- ZnSrO2 in Pnma, No. 62: a hybrid's calculation of manganese's light (HSE06 ΔSCF on r2SCAN+U's structure, scaled to measurement) Mn²⁺ emission energy 2.15 eV
- Pb8CdB6O18 in R-3, No. 148: a hybrid's calculation of manganese's light (HSE06 ΔSCF on r2SCAN+U's structure, scaled to measurement) Mn²⁺ emission energy 1.82 eV
- CdSr2F6 in I4/mmm, No. 139: a hybrid's calculation of manganese's light (HSE06 ΔSCF on r2SCAN+U's structure, scaled to measurement) Mn²⁺ emission energy 2.33 eV
- Ga2YLaCa2O8 in P21/m, No. 11, ion: Mn2+: a hybrid's calculation of manganese's light (HSE06 ΔSCF on r2SCAN+U's structure, scaled to measurement) Mn²⁺ emission energy 1.8 eV
- Ta2SrBa3O9 in P63/mmc, No. 194: a hybrid's calculation of manganese's light (HSE06 ΔSCF on r2SCAN+U's structure, scaled to measurement) Mn²⁺ emission energy 2.141 eV
- warwickite ScMgBO4: a hybrid's calculation of manganese's light (HSE06 ΔSCF on r2SCAN+U's structure, scaled to measurement) (remark: relaxed in a mixed state, so perhaps too high) Mn²⁺ emission energy 1.39 eV
- BiYCaSe4 in Pnma, No. 62, ion: Mn2+: a hybrid's calculation of manganese's light (HSE06 ΔSCF on r2SCAN+U's structure, scaled to measurement) Mn²⁺ emission energy 2.072 eV
- ScMg2SbO6 in R3, No. 146: a hybrid's calculation of manganese's light (HSE06 ΔSCF on r2SCAN+U's structure, scaled to measurement) Mn²⁺ emission energy 1.778 eV
- TaMgSr2O5F in Cm, No. 8, ion: Mn2+: a hybrid's calculation of manganese's light (HSE06 ΔSCF on r2SCAN+U's structure, scaled to measurement) Mn²⁺ emission energy 1.63 eV
- MgCd2S3 in Cmc21: a hybrid's calculation of manganese's light (HSE06 ΔSCF on r2SCAN+U's structure, scaled to measurement) Mn²⁺ emission energy 2.197 eV